[r²SCAN+rVV10] Cs₅Cu₃I₂Cl₆ (space group Cmcm, orthorhombic): electron density of states mass = 0.41 m_e, effective density of conduction states at 300 K = 6.5e+18 per cm³, distance to the next conduction band = 0.91 eV, hole mass = 6.6 m_e, hole density of states mass = 6.4 m_e, effective density of valence states at 300 K = 4.1e+20 per cm³
[r²SCAN with HSE06 band edges] CuPt-ordered Ga₀.₅Al₀.₅As, Mg incorporated on the Al sublattice, Δμ at the growth limit of lowest defect ΔH_f: formation energy with Fermi level in mid gap = 0.41 eV
[DFT (r2SCAN)] Mg₃CuGa₃Ge₂ (space group P6̄2m, hexagonal): field gradient Vzz (Ge) = -6.57 ×10²¹ V/m², field gradient's asymmetry (Ge) = 0.00, quadrupole coupling size (Ge) = 31.2 MHz, highest NQR line (Ge) = 5.19 MHz
[DFT (r2SCAN)] Nb3Te2 (space group I4/mmm): resistivity rise at 300 K = 0.36 % per K, resistivity at 77 K = 5.9 μΩ cm, resistivity of 8nm wire along best of three axes at 300 K = 35 μΩ cm, current weighted mean free path at 300 K = 5.5 nm, Drude lifetime at 300 K = 8.1 fs, electronic thermal conductivity by Wiedemann Franz at 300 K = 20 W/(m K)
[DFT (r2SCAN)] K₃Tl₃PbO₈ (space group R3̄m, rhombohedral): electrons per atom (filled shells, Pb 6s) = 1.0, band centre from the valence band top (filled shells, Pb 6s) = -6.37 eV, electrons per atom (filled shells, Pb 6p) = 0.9, band centre from the valence band top (filled shells, Pb 6p) = -2.71 eV, electrons per atom (filled shells, O 2p) = 5.0, band centre from the valence band top (filled shells, O 2p) = -1.49 eV
[DFT (r2SCAN)] ScNiCu (space group Cmcm): bulk modulus = 126 GPa
[DFT (r2SCAN)] ThCr2Si2-type RbCo₂Se₂ (space group I4/mmm, tetragonal): largest spin moment within a sphere = 2.08 μB; vs lab value: ordered moment = 0.59 μB (single crystal, for Co, SQUID-VSM magnetisation)
[MACE-MPA-0 (machine-learned potential)] lithium barium orthosilicate (space group I4̄2m, tetragonal): lowest optical phonon at the zone centre (negative if imaginary) = 138.9 cm⁻¹